DFT results

When SrNaN (space group I4mm) is calculated with LDA, the hole effective mass mh* harmonically averaged over directions is 0.622 m0.
When skutterudite iridium triphosphide (space group Im3̄) is calculated with r²SCAN, the Fröhlich coupling constant α for electrons is 0.259, the electron polaron binding energy is 10 meV, the m*_pol (electron) is 0.79 m0, the Fröhlich polaron coupling constant for holes is 0.109, the E_bind of the hole polaron is 4.4 meV and the polaron effective mass mp* (holes) is 0.15 m0.
We ran mBEEF on Ca₂BiNbO₆ (space group C2/m) (-3% axial strain in the [010] direction) (remark: doubtful) and found that its electron band mass is 0.52 m0.
We ran r2SCAN with HSE06 band edges on V_{O} in Ti₃SnO₈ (space group Immm) (crystallographic site 4i, (x, y, z) = (0, 0, 0.31)) (remark: further charges may be stable; By its imaginary polar vibration the perfect crystal would distort at 0 K, and these numbers are for the undistorted form) and found that its (2+/+) charge transition level above the VBM is 3.07 eV and its (2+/+) charge transition level below the CBM is 0.31 eV.
We ran r2SCAN+rVV10 on RbSiHSe3 (space group C2/m) and found that its EFG Vzz (Rb) is 1.85 ×10²¹ V/m², its rubidium electric field gradient (EFG) asymmetry parameter is 0.85, its absolute value of eQV_zz/h at the rubidium nucleus is 5.97 MHz, its highest zero-field quadrupole resonance frequency of the Rb nuclei is 3.33 MHz, its EFG Vzz (Si) is -2.11 ×10²¹ V/m² and its silicon electric field gradient (EFG) asymmetry parameter is 0.71.
We ran r²SCAN on a D024 TiPd₃(101̄1) slab (TiPd termination above TiPd₃ and, on the other side, 2 Pd termination above TiPd₃) and found that its γ_avg is 1.98 J/m2 and its directionally averaged mean tensile surface stress f is 1.9 N/m.
We ran r²SCAN on Mn₄SbSe₈ (space group R3̄m) and found that its electronic density of states at the Fermi level N(EF) is 0.28 per eV per atom.
When Ba2Zn(BO3)2 (space group R-3m) is calculated with r²SCAN (remark: without LO-TO splitting), the highest-frequency Γ mode without LO–TO splitting is 1209 cm⁻¹.
We ran r2SCAN+rVV10 on FrAg₂Br₃ (space group Cmcm) and found that its energy above the hull (EAH) is 19 meV/atom, its density is 5.67 g/cc and its formation energy per atom including spin-orbit coupling is -0.939 eV per atom.
We ran PBEsol+D3 on CsNaLiLaI6 (space group R3) (remark: doubtful) and found that its hole effective mass mh* harmonically averaged over directions is 1.572 m0.
We ran HSE on Fe₈Ti₃O₁₈ (space group C2/m) and found that its theoretical min. direct gap is 3.27 eV, its density is 4.10 g/cc and its energy relative to the most stable decomposition products is 57 meV/atom.
We ran HSE on RbPrSe4 (space group I4/mcm) (remark: 4f levels left out) and found that its theoretical Eg is 1.37 eV.
When a SrCaAu₄(101̄0) slab (space group P6/mmm) (2 Au termination above SrCa) is calculated with r²SCAN, the directionally averaged tensile surface stress is 1.1 N/m.
When zavaritskite (bismuthyl fluoride) (space group P4/nmm) is calculated with r²SCAN, the average volume per atom is 14.5 A^3/atom. Experimentally, it has a volume of 14.57 Å³/atom (diffraction).
When Sc₂BN₃ (space group C2/m) is calculated with r²SCAN, the near-Fermi-level density of states (DOS, window half-width ≈ 0.4 eV) is 0.128 states/eV per atom.
When Mg₃In₂Se₆ (space group R3) (calculated at 600 K) is calculated with r2SCAN+rVV10, the size of cubic forces relative to harmonic forces in per cent for classical thermal motion is 30, the Γ_4ph as a percentage of Γ_total for heat-carrying phonons is 18 and the tunnelling contribution as a percentage of thermal conductivity is 8.
We ran r2SCAN+rVV10 on Cu₂VS₂ (space group C2/m) and found that its total magnetic moment per atom is 0.00 μB/atom.
We ran r2SCAN+rVV10 with HSE06 band edges on the YB₄ (100)/AgInS₂ (101) interface (remark: this method failed a lab check: a barrier's change between two metals on one substrate) and found that its Schottky barrier Φn is 0.05 eV and its Schottky barrier Φp is 1.41 eV.
We ran r2SCAN+rVV10 on Nb₂NiTe₆ (space group C2/m) and found that its wavelength of the dip in R(λ) is 530 nm and its reflectance at the local minimum of the reflection spectrum is 38 %.
We ran HSE on HfCo₂SiC (space group Cmcm) and found that its theoretical Eg is 0.00 eV.
When Ti₄Ni₂N (space group Fd3̄m) is calculated with r²SCAN, the volume-normalized absorption cross section of a small nanosphere in water (400–700 nm) is 9.5 μm²/μm³ and the volume-normalized absorption cross section of a small nanosphere in water (700–1350 nm) is 5.4 μm²/μm³.
When an Ag₂AuIn(112̄0) slab (space group P3m1) (4.5 Å thick film) is calculated with WC, the vacuum work function is 4.37 eV.
We ran GGA-PBEsol on an YZn₂Sn₂(001) slab (space group Cmcm) (8.6 Å thick film) and found that its surface formation energy is 0.98 J/m2.
We ran r²SCAN on ScCuAl2 (space group Cmcm) and found that its unscreened plasma frequency is 3.29 eV, its RMS Fermi velocity is 3.83 ×10⁵ m/s, its bulk resistivity × electron mean free path is 20.1 ×10⁻¹⁶ Ω m², its smallest principal plasma frequency is 2.82 eV, its largest principal plasma frequency is 3.72 eV and its ρλ product along the best axis is 15.4 ×10⁻¹⁶ Ω m².